Laboratory data

Researchers measured GaAs (F-43m, 298 K) and found that its formation enthalpy is -71 kJ/mol.

When MgCr2O4 (Fd-3m, 298.15 K) is measured, the formation enthalpy is -1784 kJ/mol.